* zinc-blende indium phosphide, external pressure of 6 GPa: WC volume 23.5 Å³ per atom [experiment: InP (F-43m) at ambient pressure: volume = 25.27 Å³/atom (diffraction)]
* K2NiF4-type Rb2MgF4 (I4/mmm): DD-r2SCANH with spin-orbit coupling calculated band gap 12.22 eV
* WN2H (R3m): DFT (r2SCAN) formation energy -0.34 eV per atom
* LaMg2 (Fd-3m): DFT (PBE) volume 28.1 Å³ per atom [experiment: volume = 28.27 Å³/atom (diffraction)]
* MoP2 (C2/m): DFT (r2SCAN) net magnetic moment 0.00 μB per atom
* Mg2In2Se5 (C2): r2SCAN+rVV10 density 4.46 g/cm³, energy above competing phases 32 meV/atom, cohesive energy 3.49 eV/atom
* lanthanum sulfate (La2(SO4)3) (C2/c): DFT (r2SCAN) density 3.74 g/cm³, energy above competing phases -110 meV/atom, cohesive energy 5.33 eV/atom [experiment: density = 3.6 g/cm³ (given as specific gravity)]
* InSbSe2Te (R3m): r2SCAN+D3(BJ) lowest optical phonon at the zone centre (negative if imaginary) 42.16 cm⁻¹